Within DFT-r2SCAN, Mg3Pt2In (space group Fd-3m) is found to have a DOS at the Fermi level of 0.40 per eV per atom.

Within DFT-r2SCAN, fluorite-type PbF2 is found to have a number of electrons in occupied 6s states per Pb atom of 1.9, an occupied Pb 6s band center relative to the valence band maximum of -4.29 eV, a number of electrons in occupied 6p states per Pb atom of 0.7, an occupied Pb 6p band center relative to the valence band maximum of -3.21 eV, a number of electrons in occupied 2p states per F atom of 5.6 and an occupied F 2p band center relative to the valence band maximum of -2.51 eV.

Within DFT-r2SCAN, the orthorhombic LiBa3GaP2H2S(001) surface (space group Pmm2, no. 25) is found to have a surface energy of 0.64 J m⁻².

rhombohedral vanadium aluminum carbide V2AlC (space group R-3m, no. 166) was studied in WC (remark: doubtful: it includes the strain energy of another functional's geometry), where its energy relative to the P63/mmc phase equals 91.04 meV/atom.

SrGaAlS4 (space group P4/nbm) was studied in mBEEF, where its average electron effective mass equals 0.45 m0.

triclinic CuSnOF7 (space group P-1, no. 2) was studied in r2SCAN+rVV10, where its mass per unit volume equals 4.39 g/cm³, its E_compound − E_competing phases equals 33 meV/atom and its E_coh per atom equals 3.65 eV/atom.

Within PBEsol+DMFT, orthorhombic lead iridium rhodium nitride Pb2IrRhN2 (space group Pmmm, no. 47) is found to have a maximum long-time d-shell magnetic moment in the paramagnetic phase of 0.064 μB, a highest instantaneous on-site magnetic moment of the d electrons of 1.224 μB and a mass enhancement factor of 1.035.

Within DFT-r2SCAN, rhombohedral Y3Ni2Ir7 intermetallic (space group R-3m, no. 166) is found to have a bulk modulus B0 of 219 GPa.

monoclinic AgZn3(CO3)4 (space group C2, no. 5) (at 600 K) was studied in DFT-r2SCAN, where its phonon frequency below which 50% of the heat is carried equals 52 1/cm and its phonon frequency below which 90% of the heat is carried equals 176 1/cm.

orthorhombic Pd5PtAl2 intermetallic (space group Pbam, no. 55) was studied in DFT-r2SCAN, where its Vzz(Al) equals 0.13 ×10²¹ V/m², its abs(CQ) for Al equals 0.466 MHz and its highest Al NQR frequency equals 0.140 MHz.

Within DFT-PBEsol, cubic barium titanium tin oxide Ba2TiSnO6 (space group Fm-3m, no. 225) is found to have a Hill-averaged shear modulus GH of 103.6 GPa, a Young's modulus (Voigt–Reuss–Hill average) of 257.3 GPa, an enthalpy of mixing ΔH_mix from the P4mm end members BaTiO3 and BaSnO3 of -7.581 meV/atom, a ν (Hill average) of 0.241, a longitudinal sound velocity vl (polycrystalline) of 6.715 km s⁻¹ and a polycrystalline transverse sound velocity of 3.920 km s⁻¹.

Within DFT-PBEsol, hexagonal SrAuBi intermetallic (space group P6_3/mmc, no. 194) is found to have a heat of formation of -0.73 eV/atom.

Within DFT-r2SCAN, 8H-SiC (at 4 GPa) (remark: without LO-TO splitting) is found to have a highest Γ-point phonon frequency of 983 1/cm. Experiment gives SiC (3-layer polytype, F-43m) at ambient pressure a highest zone-centre phonon of 795 cm⁻¹ (Raman).

NH4(H3PO4)(H2PO4) (space group P21/c) was studied in r2SCAN+rVV10, where its Vzz(N) equals -0.89 ×10²¹ V/m², its nitrogen electric field gradient (EFG) asymmetry parameter equals 0.86, its abs(CQ) for N equals 0.438 MHz and its highest N NQR frequency equals 0.423 MHz.

Within PBEsol+DMFT, cubic titanium iron rhodium germanide TiFeRhGe (space group F-43m, no. 216) is found to have a calculated energy gap of 0.00 eV.

Within r2SCAN+rVV10, against HSE06's band edges, Si on P's site in PbSnP4N8 (space group Cm) is found to have a depth of the defect's deepest level from the nearer band edge of 0.83 eV and a dopant acceptor ionisation energy from the valence-band edge of 0.83 eV.